[r2SCAN] kesterite Cu2CdGeS4: total magnetic moment per atom = 0.00 μB/atom
[a learned potential, at 300 K with vibrations, on a structure that the potential relaxed and DFT didn't] NaLaO2 (space group Fd-3m, No. 227): vibrationally corrected equilibrium volume at room temperature (machine learning interatomic potential) = 16.81 A^3/atom
[r2SCAN+rVV10] ThBrF3 (space group Pnma, No. 62): cell volume per atom = 16.6 A^3/atom
[PBE+D3(BJ)] NbWS4 (space group Pm, No. 6), ultrathin sheet, 2-layer: cleavage energy Ecl = 0.65 J/m2
[r2SCAN] α-WB: cell volume per atom = 10.4 A^3/atom [lab value: volume = 10.27 Å³/atom (diffraction)]
[r2SCAN+rVV10] K2W3Mo3Se6 (space group P-6): ρ = 7.27 g/cm³, decomposition energy (negative if stable) = -3 meV/atom, energy of cohesion = 5.10 eV/atom
[HSE06@PBE] CaMoO4 (space group I41/a, No. 88), constrained to the SrMoO4 lattice: calculated lowest direct band-gap energy E_dir = 5.305 eV [lab value: unstrained CaMoO4 (I41/a): band gap = 4.76 eV (single crystal, optical absorption edge)]
[VASP (PBEsol)] GaAs grown in a hydrogen ambient (10^−1 bar, 900 °C, anion share 0.7) with Be at a doping level of 10^20 cm⁻³ and given a post-growth anneal at 400 °C (remark: in holes, at the solubility limit): log₁₀ of the upper limit on doping in cm⁻³ = 20.89
[HSE06 with spin-orbit coupling] BaAgSb (space group P63/mmc): Eg,dir − Eg (HSE06+SOC) = 0.49 eV, HSE06 band gap reduction due to spin-orbit coupling = 0.19 eV
[r2SCAN+U] KFe3O4 (space group I-42d, No. 122): ρ = 2.95 g/cm³, decomposition energy (negative if stable) = 137 meV/atom
[PBE] Na3U2Sb4 (space group P63/mcm, No. 193): ρ = 7.16 g/cm³, decomposition energy (negative if stable) = 228 meV/atom, energy of cohesion = 3.07 eV/atom, N(EF) = 1.30 per eV per atom
[HSEsol] CdHgSe2 (space group P-4m2, No. 115): calculated band gap = 0.55 eV
[PBEsol] B2 MgY (space group Pm-3m), +2.4% uniaxial strain along [110]: lowest zone-center optical phonon frequency (negative if imaginary) = 219.2 cm^-1, electron mean free path (EMFP) at room temperature = 2.719 nm
[our DFT code (r2SCAN)] Be-doped BP (10^18.4 cm⁻³) grown at 1100 °C with an anion share of 1: decimal logarithm of the hole number density per cubic centimetre = 18.17, log10 of the compensating charge density in e/cm³ = 14.14, μ − μ_sat = 0.0595 eV
[r2SCAN] AgOsO3 (space group Pnma, No. 62): net magnetization μ_0M due to spin canting = 17.1 mT
[r2SCAN] NbMo3 (space group Cmmm, No. 65): Poisson's ratio (Voigt–Reuss–Hill average) = 0.310, isotropic aggregate VP = 6.309 km s⁻¹, speed of sound (shear waves, polycrystal) = 3.309 km s⁻¹, Debye characteristic temperature from elastic data = 435.8 K
[r2SCAN] NaIrS2 (space group P-3m1, No. 164): enthalpy of formation = -0.86 eV/atom
[GW (G₀W₀@PBE)] CuAu-ordered GaAlN2, +2.4% (001) biaxial strain: calculated band gap = 4.12 eV
[r2SCAN, from the optical spectrum] Ca3Pt (space group Cmcm, No. 63), wavelength: 633, thickness: 10: intraband plasma frequency = 2.55 eV
[r2SCAN+rVV10] AgInS2 (space group R-3m, No. 166): cell volume per atom = 19.6 A^3/atom [lab value: volume = 19.76 Å³/atom (diffraction)]
[r2SCAN] TiWRuAg (space group P4mm, No. 99): enthalpy of formation = 0.04 eV/atom
[r2SCAN+rVV10] K2Ag2SiS4 (space group Ibam, No. 72): ρ = 3.31 g/cm³, energy of cohesion = 3.67 eV/atom
[r2SCAN] TmMnGe (space group P4/nmm): enthalpy of formation = -0.70 eV/atom
[r2SCAN] LiPSe2 (space group Pm, No. 6): ρ = 3.91 g/cm³, energy of cohesion = 3.08 eV/atom
[PBEsol] GaB2P3 (space group P3m1, No. 156): G_VRH = 84.58 GPa, Young's modulus (Voigt–Reuss–Hill average) = 206.5 GPa, elastic stiffness coefficient c11 = 224.9 GPa, elastic stiffness coefficient c12 = 55.45 GPa, elastic stiffness coefficient c13 = 62.37 GPa, elastic stiffness coefficient c33 = 312.1 GPa
[LDA] YRu2Ge2 (space group I4/mmm, No. 139): calculated band gap = 0.00 eV
[r2SCAN+rVV10] NaSrSbI2 (space group P4/nmm, No. 129): ρ = 4.83 g/cm³, decomposition energy (negative if stable) = 15 meV/atom, energy of cohesion = 3.17 eV/atom, N(EF) = 0.09 per eV per atom
[r2SCAN+rVV10] CsFe2P2 (space group I4/mmm, No. 139): maximum local moment m_max = 2.46 Bohr magnetons, Js = 0.00 T, absolute spin polarisation at the Fermi level = 0.0 %, FM stabilisation energy against the most favourable competing order = -228 meV per magnetic atom
[HSE06] MoO3 (space group Cmcm, No. 63): calculated Eg^dir = 2.75 eV [lab value: MoO3 (orthorhombic alpha-MoO3, Pnma): smallest direct gap = 3.2 eV (nanostructure, diffuse reflectance spectroscopy)]
[PET-MAD-S 1.6 (machine-learned potential)] AlB2-type TiB2 (space group P6/mmm): lowest zone-center optical phonon frequency (negative if imaginary) = 492.5 cm^-1
[PBE] Ta2OsB2 (space group P4/mnc, No. 128): ρ = 15.86 g/cm³, decomposition energy (negative if stable) = 12 meV/atom, energy of cohesion = 8.08 eV/atom, N(EF) = 0.41 per eV per atom
[HSE06] Al2Se3 (space group Cmc21, No. 36): calculated Eg^dir = 3.20 eV, ρ = 3.88 g/cm³ [lab value: Al2Se3 (defect wurtzite, P63mc): band gap = 3.1 eV (300 K); Al2Se3 (wurtzite, P63mc): density = 3.9 g/cm³]